First-principles data

chromium boride (CrB₂) (space group I4₁/amd) was studied in r²SCAN, where its shear modulus of elasticity equals 197 GPa and its Young's modulus E equals 472 GPa. As measured, CrB2 (P6/mmm) has a shear modulus of 175 GPa (single crystal, 300 K, rectangular parallelepiped resonance) and a Young's modulus of 540 GPa. Within r²SCAN, niobium iron boride (NbFeB₂) (space group Pnma) is found to have a shear modulus of elasticity of 187 GPa, a Young's modulus E of 451 GPa, a Poisson ratio of 0.21, a density of 7.22 g/cc, a bulk modulus under hydrostatic loading of 255 GPa and an elastic anisotropy (universal index) of 0.10. Within r²SCAN, strontium bismuth vanadium oxide (Sr₂BiVO₆) (space group Cmc2₁) is found to have a shear modulus of elasticity of 26 GPa and a Young's modulus E of 68 GPa. intermetallic VPt₉In₂ (space group P4/mmm) was studied in r²SCAN, where its shear modulus of elasticity equals 78.9 GPa, its Young's modulus E equals 212 GPa, its Poisson ratio equals 0.35, its density equals 18 g/cc, its bulk modulus under hydrostatic loading equals 229 GPa and its elastic anisotropy (universal index) equals 0.22.